{"formula": "K2NaLiZn2Se4", "sg": "C222", "xc": "HISS", "theoretical E_gap [eV]": 2.91}
{"formula": "RbCu2PuBr6", "sg": "R-3", "xc": "r2SCAN+rVV10 shifted to the HSE06 gap", "index of refraction at 589 nm for light polarized perpendicular to the c-axis": 1.88, "n_c(589 nm)": 1.75}
{"formula": "FeCo6", "sg": "C2/m, No. 12", "xc": "PBEsol, harmonic", "lowest zone-centre optic phonon wavenumber calculated with PBEsol (negative when imaginary) [cm-1]": 125, "highest Γ-point phonon frequency without LO-TO splitting (PBEsol) [cm-1]": 292, "lowest phonon frequency at cell-doubling q-points (PBEsol, negative if imaginary) [cm-1]": -40, "most negative imaginary-mode wavenumber calculated with the PBEsol functional (0 if none) [cm-1]": -45, "ω_max (PBEsol phonons) [cm-1]": 305}
{"formula": "Ba2Pt4Ga3Sb", "sg": "C222, No. 21", "case": "neutral Sb antisite on the Pt site (Sb_Pt) (site 1 of 3), 30 atoms per supercell", "xc": "GGA-PBEsol", "N(E) within ~0.4 eV of E_F [states/eV per atom]": 0.413}
{"formula": "ErSi/AlSb(001) Schottky contact", "xc": "r²SCAN", "interfacial energy σ [J/m^2]": 0.418}
{"formula": "SrCa2Ga2As4", "sg": "C2/m", "xc": "PET-OMat-S (machine-learned potential)", "formation energy per atom [eV per atom]": -0.80}
{"formula": "CaLaPt4", "sg": "Immm, No. 71", "xc": "GGA-PBEsol", "N(E) within ~0.2 eV of E_F [states/eV per atom]": 0.810, "shear modulus (VRH average) [GPa]": 24.70, "Hill Young's modulus E_H [GPa]": 68.84, "Poisson's ratio (Hill)": 0.393, "longitudinal wave speed c_L in a polycrystal [km/s]": 3.386, "speed of sound (shear waves, polycrystal) [km/s]": 1.419}
{"formula": "CaMgIn2Al", "sg": "I-4m2, No. 119", "xc": "MACE-MPA-0 (machine-learned potential)", "shear modulus (VRH average) [GPa]": 15.44, "Hill Young's modulus E_H [GPa]": 41.25, "single-crystal elastic constant C11 [GPa]": 54.10, "single-crystal elastic constant C12 [GPa]": 37.98, "single-crystal elastic constant C13 [GPa]": 30.73, "single-crystal elastic constant C33 [GPa]": 69.32}
{"formula": "Mg3IrZn2", "sg": "P2/m, No. 10", "xc": "r²SCAN", "Ir 5d orbital occupancy per atom": 8.7, "centre of gravity of the occupied Ir 5d states with respect to the Fermi energy [eV]": -2.31, "Zn 3d orbital occupancy per atom": 10, "centre of gravity of the occupied Zn 3d states with respect to the Fermi energy [eV]": -7.67}
{"formula": "I4/mmm Pt2Si(100) on I-42d ZnSnAs2(100)", "xc": "r2SCAN+rVV10 with HSE06 band edges", "remark": "this method failed a lab check: a barrier's change between two metals on one substrate", "n-type barrier height [eV]": 0.27, "p-type barrier height [eV]": 0.37}
{"formula": "RbBaCl3", "sg": "R-3", "xc": "evGW0@r2SCAN", "theoretical minimum direct energy gap [eV]": 8.156}
{"formula": "CdTe", "xc": "r2SCAN+rVV10", "r2SCAN Boltzmann-transport lattice thermal conductivity κ_l along the best-conducting direction at 300 K [W/(m K)]": 5.58}
{"formula": "Fe13Ga3", "sg": "Pm-3m, No. 221", "xc": "r²SCAN", "V/N [A^3/atom]": 12.0}
{"formula": "AlB2P2As", "sg": "Imm2", "case": "-0.5% biaxial strain in the (100) plane", "xc": "LDA+SOC", "theoretical E_gap [eV]": 0.15}
{"formula": "Mn3Pd7", "sg": "C2/m", "case": "(100) surface", "xc": "r²SCAN", "workfunction [eV]": 4.31}
{"formula": "Y6Cu4AgAu", "sg": "I4/mmm, No. 139", "xc": "GGA-PBEsol", "unit-cell parameter a [Å]": 4.915, "cell length c [Å]": 20.81, "calculated density [g cm⁻³]": 7.216, "average nearest-neighbor distance ⟨d_NN⟩ [Å]": 2.984}
{"formula": "RuBrCl2", "sg": "Ama2, No. 40", "xc": "r2SCAN+rVV10", "Bader volume averaged over Ru sites [Å^3]": 13.2, "Bader volume averaged over Br sites [Å^3]": 29.7, "Bader volume averaged over Cl sites [Å^3]": 25.7}
{"formula": "EuHfO3", "sg": "Imma, No. 74", "xc": "HSE", "theoretical E_g^dir [eV]": 2.18}
{"formula": "CuS", "sg": "P63mc, No. 186", "case": "biaxial ε_∥ = +2.4%, (0001) plane", "experiment": "unstrained CuS (P63/mmc): volume = 16.97 Å³/atom (diffraction)", "xc": "GGA-PBEsol", "V/N [A^3/atom]": 17.2}
{"formula": "Na3U2TiS6", "sg": "C2/m, No. 12", "xc": "r²SCAN", "plasma energy ħω_p [eV]": 1.44, "rms electron group velocity at E_F [×10⁵ m/s]": 2.66, "product of resistivity and mean free path [×10⁻¹⁶ Ω m²]": 64.9, "ω_p,min [eV]": 0.35, "maximum Drude plasma frequency [eV]": 1.77, "best-axis ρλ [×10⁻¹⁶ Ω m²]": 43.5}
{"formula": "Cd2Sn2Sb3As", "sg": "C2", "xc": "r2SCAN+rVV10", "V/N [A^3/atom]": 32.7}
{"formula": "full-Heusler Fe2TiGe", "xc": "r²SCAN", "Bader volume averaged over Fe sites [Å^3]": 12.2, "Bader volume averaged over Ti sites [Å^3]": 8.8, "Bader volume averaged over Ge sites [Å^3]": 13.9}
{"formula": "HfTi6Sn4", "sg": "R-3m, No. 166", "xc": "r²SCAN", "magnetic moment [Bohr magnetons per atom]": 0.00}
{"formula": "TaNb2Ru", "sg": "F-43m, No. 216", "xc": "HSE", "N(E) within ~0.2 eV of E_F [states/eV per atom]": 0.549, "average Fermi velocity [10⁵ m/s]": 5.344}